Calculated properties

* monoclinic Nb3InO9(102) surface (space group No. 4): DFT-r2SCAN (remark: perhaps lowered by a distortion) surface energy γ 0.77 J m⁻²
* tetragonal SnCaLi2F8 (space group No. 82): r2SCAN with spin–orbit coupling hole-band spin splitting 2 meV, conduction-band spin splitting 0.00 meV
* tetragonal SnZn2S4 (space group No. 82): the study of doping limits (r2SCAN, against HSE06's band edges) Fermi-level limit for hole doping, measured upward from the top of the valence band 0.83 eV, n-type pinning energy below the CBM 0.10 eV, min(n-type doping limit below CBM, p-type doping limit above VBM) 0.10 eV
* trigonal OsRuSrO6 (space group No. 149), temp. 300 K: DFT-r2SCAN κL 5.3 W/(m·K), monoisotopic lattice thermal conductivity 5.3 W/(m·K), polycrystalline lattice thermal conductivity (100 nm grain size) 3.8 W/(m·K), lattice contribution to the thermal diffusivity 2.3 mm²/s, ρc_v 2.29 MJ/(m³ K), heat-capacity-weighted anharmonic linewidth (% of frequency) 1.4
* rhombohedral RuLaBa2O6 (space group No. 148), under uniaxial strain of +3% in the [0001] direction: mBJ largest atomic spin magnetic moment 2.117 μ_B; vs lab value: unstrained RuLaBa2O6 (P-1): ordered moment 1.96 μB (powder, for Ru, neutron diffraction)
* tetragonal RhCoMn2Ti2Ge2 (space group No. 115): DFT-r2SCAN modulus of rigidity (G) 125 GPa, elastic modulus (E) 317 GPa, ν 0.26, crystal density 8.47 g cm⁻³, bulk modulus −V(∂P/∂V) 222 GPa, elastic anisotropy (universal index) 0.00
* orthorhombic TiCaO3, Ti on the Ca site: r2SCAN with HSE06 band edges (remark: further charges may be stable; By its imaginary polar vibration the perfect crystal would distort at 0 K, and these numbers are for the undistorted form) (+2/+1) CTL above the VBM 3.39 eV, (+2/+1) CTL below the CBM 0.53 eV
* tetragonal HgCuAgSiS4 (space group No. 82), Al atom occupying a Si lattice site, at the allowed chemical potentials that minimize its formation energy: r2SCAN with HSE06 band edges formation energy at the VBM for charge state +1 1.38 eV, formation energy at the VBM for charge state 0 1.21 eV, formation energy at the VBM for charge state -1 1.30 eV
* tetragonal Pt9ZrMg2 (space group No. 123): DFT-r2SCAN Zr 4d electron count per atom (filled states) 3.0, occupied Zr 4d band centre relative to EF -3.66 eV, Pt 5d electron count per atom (filled states) 9.0, occupied Pt 5d band centre relative to EF -3.37 eV
* GaZrBr5 (space group C2/c): r2SCAN+rVV10 Ga 4s electron count per atom (filled states) 1.9, band center ε_4s − E_VBM of occupied Ga states -2.90 eV, Ga 4p electron count per atom (filled states) 0.9, Zr 4d electron count per atom (filled states) 2.5, Br 4p electron count per atom (filled states) 5.3, band center ε_4p − E_VBM of occupied Br states -2.26 eV
* monoclinic OsKOCl4 (space group No. 12), under uniaxial strain of -0.8% in the [010] direction: r2SCAN+D3(BJ) volume per atom 22.0 Å3/atom
* rhombohedral B7N2P4As (space group No. 160): PET-OMat-S (machine-learned potential) enthalpy of formation -0.18 eV/atom
* rhombohedral Cu2NiLa (space group No. 160): DFT-r2SCAN enthalpy of formation -0.20 eV/atom
* C6H8AuN3 (space group C2/m): r2SCAN+rVV10 energy above hull (E_hull) 231 meV per atom, crystal binding energy relative to isolated atoms 4.61 eV/atom, crystal density 2.94 g cm⁻³, formation energy per atom including spin-orbit coupling 0.013 eV/atom
* orthorhombic OsZrSi (space group No. 62): r2SCAN with spin–orbit coupling (remark: The undoped crystal's own electrons and holes change the coefficient by 10 μV/K or more up to 10²⁰ per cm³ at 300 K, up to 10²¹ at 600 K and up to 10²¹ at 900 K, and the second set's often at heavier doping and lower temperature too. Those values, of which some even have their sign reversed, hang on the overlap, and on giving electrons and holes the same relaxation time. HSE06 gives these bands a gap of 0.02 eV) undoped Seebeck coefficient at 300 K 1 μV K⁻¹, undoped Seebeck coefficient at 600 K -10 μV K⁻¹, undoped Seebeck coefficient at 900 K -26 μV K⁻¹
* MgV2S4 (space group Fd-3m): DFT-PBEsol volume per atom 18.5 Å3/atom